First-principles data

r2SCAN gives KGd4O2N3 [P6_3/mmc] (remark: the magnetic order is undecided) a maximum magnetic moment on an individual atom of 6.92 μ_B, a magnetization of 2.05 T and an energy advantage of parallel spin alignment over the best alternative arrangement of 0.0 meV per magnetic atom. r2SCAN predicts that CoAs [Pnma] has a maximum magnetic moment on an individual atom of 0.38 μ_B, a magnetization of 0.15 T, a modulus of the electron spin polarization P(E_F) of 48 % and an energy advantage of parallel spin alignment over the best alternative arrangement of 11 meV per magnetic atom. r2SCAN gives VH [Cccm] a maximum magnetic moment on an individual atom of 1.12 μ_B, a magnetization of 0.00 T, a modulus of the electron spin polarization P(E_F) of 0.0 % and an energy advantage of parallel spin alignment over the best alternative arrangement of -76 meV per magnetic atom. r²SCAN+U gives MnPa2O6 [P4_2/mnm] a maximum magnetic moment on an individual atom of 4.31 μ_B, a magnetization of 0.00 T and an energy advantage of parallel spin alignment over the best alternative arrangement of -1 meV per magnetic atom. r²SCAN+U predicts that Ac2MnTcO6 [Fm-3m] has a maximum magnetic moment on an individual atom of 4.06 μ_B, a magnetization of 0.17 T and an energy advantage of parallel spin alignment over the best alternative arrangement of -62 meV per magnetic atom. r2SCAN gives NaCo2S2 [P-3m1] (remark: the magnetic order is undecided) a maximum magnetic moment on an individual atom of 1.94 μ_B, a magnetization of 0.00 T, a modulus of the electron spin polarization P(E_F) of 0.0 % and an energy advantage of parallel spin alignment over the best alternative arrangement of -2.1 meV per magnetic atom. r²SCAN+U predicts that Mo3O5 [C2/c] has a maximum magnetic moment on an individual atom of 1.61 μ_B and a magnetization of 0.00 T. r²SCAN+U gives Mg4NiO5 [R-3m] (remark: the magnetic order is undecided) a maximum magnetic moment on an individual atom of 1.69 μ_B, a magnetization of 0.25 T and an energy advantage of parallel spin alignment over the best alternative arrangement of 0.0 meV per magnetic atom. r2SCAN predicts that Fe5RhN4 [P-4m2] has a maximum magnetic moment on an individual atom of 3.03 μ_B, a magnetization of 0.38 T, a modulus of the electron spin polarization P(E_F) of 30 % and an energy advantage of parallel spin alignment over the best alternative arrangement of -89 meV per magnetic atom. HSE06 gives RbFeMo2O8 [P-3m1] a maximum magnetic moment on an individual atom of 4.09 μ_B and a magnetization of 0.00 T. In experiments on RbFeMo2O8 (P-3), the ordered moment is 3.9 μB (for Fe). r2SCAN gives Ta2ReCo [Fm-3m] a maximum magnetic moment on an individual atom of 1.64 μ_B, a magnetization of 0.32 T, a modulus of the electron spin polarization P(E_F) of 38 % and an energy advantage of parallel spin alignment over the best alternative arrangement of 25 meV per magnetic atom. PBE gives GdCoSi2 [Cmcm] a maximum magnetic moment on an individual atom of 6.96 μ_B, a magnetization of 0.00 T, a modulus of the electron spin polarization P(E_F) of 0.0 % and an energy advantage of parallel spin alignment over the best alternative arrangement of -5 meV per magnetic atom. r2SCAN predicts that CuCr3O8 [C2/m] has a maximum magnetic moment on an individual atom of 2.27 μ_B, a magnetization of 0.00 T and an energy advantage of parallel spin alignment over the best alternative arrangement of -2 meV per magnetic atom. r2SCAN predicts that Mn2OF2 [Cc] has a maximum magnetic moment on an individual atom of 4.02 μ_B, a magnetization of 0.00 T and an energy advantage of parallel spin alignment over the best alternative arrangement of -102 meV per magnetic atom. r2SCAN predicts that Cu4Re3O13 [P-42m] has a maximum magnetic moment on an individual atom of 0.21 μ_B, a magnetization of 0.02 T, a modulus of the electron spin polarization P(E_F) of 100 % and an energy advantage of parallel spin alignment over the best alternative arrangement of 5 meV per magnetic atom. PBE predicts that Li3Y3FeGe2 [P-62m] has a maximum magnetic moment on an individual atom of 2.63 μ_B, a magnetization of 0.00 T, a modulus of the electron spin polarization P(E_F) of 0.0 % and an energy advantage of parallel spin alignment over the best alternative arrangement of -13 meV per magnetic atom. PBE gives BaCuB2O5 [C2] a maximum magnetic moment on an individual atom of 0.60 μ_B, a magnetization of 0.00 T and an energy advantage of parallel spin alignment over the best alternative arrangement of -1 meV per magnetic atom. r2SCAN predicts that Ti6PbSb [Pm-3] has a maximum magnetic moment on an individual atom of 0.70 μ_B, a magnetization of 0.47 T, a modulus of the electron spin polarization P(E_F) of 39 % and an energy advantage of parallel spin alignment over the best alternative arrangement of 14 meV per magnetic atom. r²SCAN+rVV10 predicts that MnBe2P2 [P4_2/nmc] has a maximum magnetic moment on an individual atom of 3.94 μ_B, a magnetization of 0.00 T and an energy advantage of parallel spin alignment over the best alternative arrangement of -216 meV per magnetic atom. r²SCAN+U gives NaV2SiO6 [Cc] a maximum magnetic moment on an individual atom of 1.49 μ_B, a magnetization of 0.31 T and an energy advantage of parallel spin alignment over the best alternative arrangement of 15 meV per magnetic atom. r²SCAN+rVV10 gives FeAl2S4 [P-3m1] (remark: the magnetic order is undecided) a maximum magnetic moment on an individual atom of 3.47 μ_B. r2SCAN gives Hf4CuGe [I422] a maximum magnetic moment on an individual atom of 0.06 μ_B, a magnetization of 0.06 T, a modulus of the electron spin polarization P(E_F) of 5 % and an energy advantage of parallel spin alignment over the best alternative arrangement of 1 meV per magnetic atom. r²SCAN+U gives Cs2TlNiO4 [C2/m] a maximum magnetic moment on an individual atom of 1.84 μ_B, a magnetization of 0.00 T and an energy advantage of parallel spin alignment over the best alternative arrangement of -28 meV per magnetic atom. r2SCAN predicts that CrSeBr [I4_1md] has a maximum magnetic moment on an individual atom of 2.98 μ_B and a magnetization of 0.49 T. r2SCAN predicts that TiBe3 [R-3m] has a maximum magnetic moment on an individual atom of 0.76 μ_B, a magnetization of 0.26 T, a modulus of the electron spin polarization P(E_F) of 19 % and an energy advantage of parallel spin alignment over the best alternative arrangement of 33 meV per magnetic atom. PBE predicts that ordered CrCo2Ge0.5Si0.5 [P4/mmm] has a maximum magnetic moment on an individual atom of 2.14 μ_B, a magnetization of 1.01 T, a modulus of the electron spin polarization P(E_F) of 100 % and an energy advantage of parallel spin alignment over the best alternative arrangement of 58 meV per magnetic atom. r2SCAN gives NbVCo2Sn2 [P6_3/mmc] a maximum magnetic moment on an individual atom of 1.86 μ_B, a magnetization of 0.00 T, a modulus of the electron spin polarization P(E_F) of 0.0 % and an energy advantage of parallel spin alignment over the best alternative arrangement of -55 meV per magnetic atom. r2SCAN gives GdAl2Ge2 [P-3m1] a maximum magnetic moment on an individual atom of 7.09 μ_B, a magnetization of 0.80 T, a modulus of the electron spin polarization P(E_F) of 7 % and an energy advantage of parallel spin alignment over the best alternative arrangement of 4 meV per magnetic atom. r²SCAN+rVV10 gives CoFeS4 [P2_1/c] a maximum magnetic moment on an individual atom of 1.07 μ_B, a magnetization of 0.14 T, a modulus of the electron spin polarization P(E_F) of 100 % and an energy advantage of parallel spin alignment over the best alternative arrangement of 18 meV per magnetic atom. r²SCAN+U+rVV10 predicts that TiCl3 [C2/c] has a maximum magnetic moment on an individual atom of 0.85 μ_B, a magnetization of 0.13 T and an energy advantage of parallel spin alignment over the best alternative arrangement of 3.8 meV per magnetic atom. r²SCAN+rVV10 predicts that PbFeSb2Te5 [P42/m] has a maximum magnetic moment on an individual atom of 3.33 μ_B, a magnetization of 0.00 T, a modulus of the electron spin polarization P(E_F) of 0.0 % and an energy advantage of parallel spin alignment over the best alternative arrangement of -63 meV per magnetic atom. r²SCAN+U predicts that Na2CrH2F8 [C2/m] (remark: the magnetic order is undecided) has a maximum magnetic moment on an individual atom of 1.63 μ_B, a magnetization of 0.17 T and an energy advantage of parallel spin alignment over the best alternative arrangement of 0.0 meV per magnetic atom.